Computed values

| compound | space group | case | expt. | theory | result |
|---|---|---|---|---|---|
| cesium indium chloride (CsInCl3) | Fm-3m, #225 | - | CsInCl3 (charge-ordered distorted double perovskite, I4/m): optical gap = 2.9 eV (300 K, optical absorbance in diamond anvil cell) | r2SCAN+rVV10 | calculated bandgap 1.6 eV |
| altaite (lead telluride) | - | - | band gap = 0.31 eV (rock salt, 300 K) | TASK | calculated bandgap 1.6 eV |
| NiCl | Fm-3m | - | - | PBE | net magnetic moment μ 0.5 Bohr magnetons per atom |
| cadmium nickel sulfide (CdNi3S4) | Pm-3n, #223 | - | - | HSE06 | calculated bandgap 0.0 eV |
| chalcopyrite NaPN2 | I-42d | - | - | r2SCAN | ΔEf -0.8 eV atom⁻¹ |
| calcium iron rhodium oxide (Ca3FeRhO6) | R-3c, #167 | - | - | r2SCAN+U | crystal density 4.79 g cm⁻³; decomposition energy ΔEd (compound minus competing phases) 10 meV/atom |
| ZnRu2Se4S | Pca21, #29 | - | - | r2SCAN | net magnetic moment μ 0.0 Bohr magnetons per atom |
| beta-lithium aluminide | - | +2% biaxial strain in the (001) plane | - | PBE | in-plane ρ0 × λ (⊥ c) 29.87 10⁻¹⁶ Ω m²; c-axis resistivity scaling figure of merit (ρ0λ) 55.61 10⁻¹⁶ Ω m²; E_strain 1.917 meV/atom; mean biaxial stress (tension positive) 1.079 GPa |